Ti2AlC MAX phase (P63/mmc) | optB88-vdW | isotropic shear modulus 112 GPa | isotropic Young's modulus 265 GPa | isotropic Poisson's ratio 0.180 | elastic constant C11 300 GPa | elastic constant C12 62.0 GPa | elastic constant C13 62.2 GPa; vs expt.: shear modulus = 118.8 GPa (300 K, resonant ultrasound spectroscopy), Young's modulus = 278 GPa (MAX phase, hexagonal), Poisson's ratio = 0.19 (polycrystal, ultrasonic speeds of sound)
chalcopyrite AgAlS₂, F on the S site, at the defect's most favorable μ limit | r²SCAN with HSE06 band edges | formation energy with Fermi level in mid gap 1.54 eV
orthorhombic Ti₆Mn₅Ru (#71) | r2SCAN | net moment 0.4 μB/atom
tetragonal MgLaNiSi₂ (#119) | WC | density of states within about 0.2 eV of the Fermi level 0.303 states/eV per atom
AlSb (F-43m) | HSEsol | energy of formation -0.3 eV/atom; vs expt.: formation enthalpy = -50.4 kJ/mol (zincblende, 298.15 K)
triclinic Mg₂B₂O₅, Si on the B site, Wyckoff site 2i, x = 0.2, y = 0.68, z = 0.36 | HSE06 | transition level above valence band (+1/-1) 4.48 eV | transition level below conduction band (+1/-1) 2.70 eV
Hf3Mn3Ge2Si (P-62m) | r2SCAN | site moments (Hf) -0.27 μB | site moments (Mn) 3.19 μB | site moments (Si) -0.09 μB
monoclinic C₈H₁₂CdN₆O₄S₂ (#14) | r²SCAN+rVV10 | elastic constant (C11) 65.3 GPa | elastic constant (C12) 14.2 GPa | elastic constant (C13) 25.1 GPa | elastic constant (C22) 23.4 GPa | elastic constant (C23) 13.4 GPa | elastic constant (C33) 42.7 GPa
tetragonal V₄WIn₃ (#123) | MACE-MPA-0 (machine-learned potential) | energy of formation 0.2 eV/atom
tetragonal Ga₂AlBAs₄ (#111) | LDA | elastic constant C13 61.28 GPa | elastic constant C33 130.2 GPa | elastic constant C44 67.10 GPa | Poisson's ratio (Hill average) 0.244 | Vickers hardness (empirical estimate) 8.090 GPa | longitudinal speed of sound in a polycrystal 5.602 km/s
hexagonal ErAgSn (#186) | r²SCAN+SOC (remark: The undoped crystal's own electrons and holes change the coefficient by 10 μV/K or more up to 10²⁰ per cm³ at 300 K, up to 10²⁰ at 600 K and up to 10²¹ at 900 K, and the second set's often at heavier doping and lower temperature too. Those values, of which some even have their sign reversed, hang on the overlap, and on giving electrons and holes the same relaxation time. r2SCAN can close a real gap. In the DFT code and without spin-orbit coupling, HSE06 gives these bands no gap) | undoped Seebeck coefficient (300 K) -14 μV/K | undoped Seebeck coefficient (600 K) -25 μV/K | undoped Seebeck coefficient (900 K) -31 μV/K
tetragonal CaFeO₄ (#88) | PBEsol | mean electron mass 2.18 m_e
hexagonal Zr₅Ti (#189) | r2SCAN | permittivity at 633 nm (ε1) -2.0 | permittivity at 633 nm (ε2) 28
tetragonal Sr₄Ca₂V₅MoO₁₈ (#123) | r2SCAN | shear modulus 107 GPa | Young's modulus 271 GPa
rhombohedral Bi₃InSe₆ (#166), ordered R-3m structure with 0% unlike-atom pairs | r²SCAN+D3(BJ) (remark: doubtful: the cell's symmetry or starting geometry may have kept it from a lower structure) | energy relative to the R3m order 5.773 meV/atom
orthorhombic KAsO₂ (#57) | r2SCAN | distance to the next valence band 0.00 eV
tetragonal YHfCu (#129) | PBEsol | volume 21 Å³/atom
wurtzite AlAs (P63mc), -3.6% uniaxial strain along [0001] | PET-OMat-S (machine-learned potential) | volume 23 Å³/atom; vs expt.: unstrained AlAs (F-43m): volume = 22.67 Å³/atom (diffraction)
tetragonal ordered Mg₀.₅Zn₀.₅O (#115), uniaxial [001] strain of +2% | B3LYP | calculated band gap 4.1 eV; vs expt.: Mg0.5Zn0.5O (alloy, P63mc): band gap = 4.5 eV (film)
tetragonal Hf₃Ge₂ (#127), interchange of one Ge atom and one Hf atom, charge: 0 | r2SCAN (remark: ends as another defect, in which an exchanged atom lies far from the site that it was given) | energy to exchange two nearby atoms 4.79 eV
CdIn4P4Se (R3m), (11-20) surface, 8.4 Å film | HSE12 | surface ionization energy 5.9 eV
BaGd2PdO5 (P4/mbm), Rb substituting for Ba, 1 in 4 | PBEsol | lattice constant a 6.569 Å | lattice constant c 5.823 Å | mean distance from the doped site to its 14 nearest neighbours 3.093 Å | change in volume per atom 0.293 %
Sc3MgO (Pm) | r2SCAN | elastic constant (C11) 122 GPa | elastic constant (C12) 21.6 GPa | elastic constant (C13) 42.2 GPa | elastic constant (C22) 114 GPa | elastic constant (C23) 37.1 GPa | elastic constant (C33) 132 GPa
Rb2SrU2O7 (I4/mmm) | r²SCAN+U | energy of formation -3.1 eV/atom
WOF3 (P212121), (001) surface, ending in half a plane of F over W | r²SCAN+U | filled surface states above valence top 0.33 eV | tensile surface stress averaged over directions -0.6 N/m
Ho2Ti2O7 (Fd-3m) | r2SCAN | strongest Raman line 312 cm-1 | strongest Raman line percent of area 62 | strongest Raman line efficiency 630 ×10⁻⁹ per cm per sr | total Raman efficiency 1000 ×10⁻⁹ per cm per sr | mean electronic permittivity 5.41
tetragonal RhPt₃Zn₄ (#123) | r2SCAN | unscreened plasma energy of free electrons 5.67 eV | least unscreened plasma energy over polarisations 5.38 eV | lowest plasmon 19.47 eV | plasmonic quality −ε1/ε2 at 633 nm 0.16 | sunlight absorbed by an opaque piece 39 % | daylight through a 10 nm film 26 %
orthorhombic Ag₂HgSiO₄ (#42) | r2SCAN | density 7.34 g/cm³
cubic TiCo₂Zn (#225) | r2SCAN | permittivity at 633 nm (ε1) 7.4 | permittivity at 633 nm (ε2) 22
orthorhombic HfZn₅ (#65) | PBEsol (remark: without LO-TO splitting) | top optical phonon 200 cm-1
triclinic BaBO₃ (#1) | SevenNet-0 (machine-learned potential) | lowest optical phonon at the zone centre (negative if imaginary) 49.80 cm⁻¹
cubic ordered Cd₀.₂₅Zn₀.₇₅Te (#215), N on the Te site | r²SCAN+rVV10 with HSE06 band edges | transition level above valence band (0/-1) 0.08 eV | transition level below conduction band (0/-1) 1.96 eV